Computed values

PBE predicts that Hg3 Na5 (space group I4/mcm) has a volume of 28.6 Å3/atom.
MACE-MPA-0 (machine-learned potential) predicts that CdZn3O4 (space group Pm) has a volume of 13.4 Å3/atom.
r2SCAN+rVV10 predicts that HP3-SiS2 has a volume of 21.7 Å3/atom. Experimentally, it has a volume of 21.34 Å³/atom (diffraction).
HSEsol gives Cs1 Pt2 S3 (space group R-3m) a volume of 25.1 Å3/atom.
PBEsol predicts that Heusler TiNi2Ga (space group Fm-3m) has a volume of 12.3 Å3/atom. Measurements on it find a volume of 12.71 Å³/atom (diffraction).
PBE predicts that As1 Nb1 Si1 (space group P4/nmm) (-1% biaxial strain in the (001) plane) has a volume of 16.1 Å3/atom. When unstrained As1 Nb1 Si1 (P4/nmm) is measured, the volume is 16.04 Å³/atom (diffraction).
PET-OMAD-S (machine-learned potential) gives Ag3 Ca1 (space group Pm-3m) a volume of 19.6 Å3/atom.
r2SCAN+rVV10 gives F3 Pb1 Rb1 (space group R3c) a volume of 19.9 Å3/atom.